Calculated properties

cubic Tl₂Si₂O₅ [Fm-3m]
functional: hybrid DFT (HSE06)
energy of formation: -2.22 eV/atom

monoclinic Sr₄ZnCdP₂As₂ [Pm]
functional: hybrid DFT (HSE06)
energy of formation: -0.98 eV/atom

tetragonal ZrTiIn₂ [P4/mmm]
functional: DFT (r2SCAN)
energy of formation: -0.34 eV/atom

LiHgPd2F8 [C2/m]
functional: DFT (r2SCAN)
energy of formation: -1.73 eV/atom

tetragonal Cd₄BeS₅ [I-4]
functional: DFT (r2SCAN)
energy of formation: -0.87 eV/atom

orthorhombic ScLu₂TaO₇ [Cmcm]
functional: DFT (PBEsol)
energy of formation: -3.34 eV/atom

orthorhombic CrCo₅Pt₆ [Immm]
functional: DFT (r2SCAN)
energy of formation: -0.18 eV/atom

monoclinic LaCuMnSe₃ [P2₁/m]
functional: DFT (r2SCAN)
energy of formation: -1.32 eV/atom

CsYUSe5 [Cmcm]
functional: r2SCAN+rVV10
energy of formation: -1.65 eV/atom

cubic K₂NpSnO₆ [Fm-3m]
functional: r2SCAN+U
energy of formation: -2.44 eV/atom

trigonal NiPtCl₆ [P-31c]
functional: r2SCAN+U+rVV10
energy of formation: -0.79 eV/atom

monoclinic NaLi₃Be₂S₄ [Cm]
functional: DFT (PBEsol)
energy of formation: -1.17 eV/atom

tetragonal HfTi₄Ta₄W [P4/m]
functional: DFT (r2SCAN)
energy of formation: 0.12 eV/atom

orthorhombic RuIrTaSe₆ [Pmn2₁]
functional: r2SCAN+rVV10
energy of formation: -0.63 eV/atom

orthorhombic FeSnPb [Ima2], FM
functional: r2SCAN+rVV10
remark: doubtful: it includes the strain energy of another functional's geometry
energy of formation: 0.21 eV/atom

Hf4Co2NiPt [Pmm2]
functional: DFT (r2SCAN)
energy of formation: -0.58 eV/atom

rhombohedral Rb₆PuO₆ [R-3]
functional: DFT (r2SCAN)
energy of formation: -1.91 eV/atom

rhombohedral GeSc₂Se₄ [R3m]
functional: vdW-DF3-opt1
remark: doubtful: it includes the strain energy of another functional's geometry
energy of formation: -1.27 eV/atom

huntite-type YAl₃(BO₃)₄
functional: r2SCAN+rVV10
energy of formation: -3.13 eV/atom

monoclinic Au₃Cu₈ [C2/m]
functional: BLYP
remark: doubtful: it includes the strain energy of another functional's geometry
energy of formation: 0.05 eV/atom

hexagonal YbHg₃ [P6₃/mmc]
functional: mBEEF
remark: doubtful: it includes the strain energy of another functional's geometry
energy of formation: -0.52 eV/atom

Sn2S2SeTe [P3m1]
functional: TM
remark: doubtful: it includes the strain energy of another functional's geometry
energy of formation: -0.39 eV/atom

rhombohedral ScInF₆ [R-3]
functional: DFT (r2SCAN)
energy of formation: -3.53 eV/atom

tetragonal BaSrCu₄O₄ [I-4m2]
functional: TM
remark: doubtful: it includes the strain energy of another functional's geometry
energy of formation: -1.35 eV/atom

K2USnTe4 [P2/m]
functional: r2SCAN+rVV10
energy of formation: -0.99 eV/atom

Ag3AuSe2 [R32]
functional: SevenNet-l3i5 (machine-learned potential)
energy of formation: -0.06 eV/atom
measured: Ag3AuSe2 (I4132): formation enthalpy -77 kJ/mol (at 298 K, by galvanic cell measurements)

1:2 ordered perovskite Ba₃MgNb₂O₉
functional: r2SCANh
energy of formation: -3.23 eV/atom

monoclinic AlI₂Cl [Cm]
functional: r2SCAN+rVV10
energy of formation: -1.05 eV/atom

monoclinic LuS₂ [P2₁/c]
functional: DFT (r2SCAN)
energy of formation: -1.86 eV/atom

MgH2Se2O8 [P21/c]
functional: DFT (r2SCAN)
energy of formation: -1.14 eV/atom

trigonal BaMg₅P₄ [P-3m1]
functional: r2SCAN+SOC
energy of formation: -0.95 eV/atom

tetragonal BaAg₂Au₄ [I4/mmm]
functional: DFT (r2SCAN)
energy of formation: -0.37 eV/atom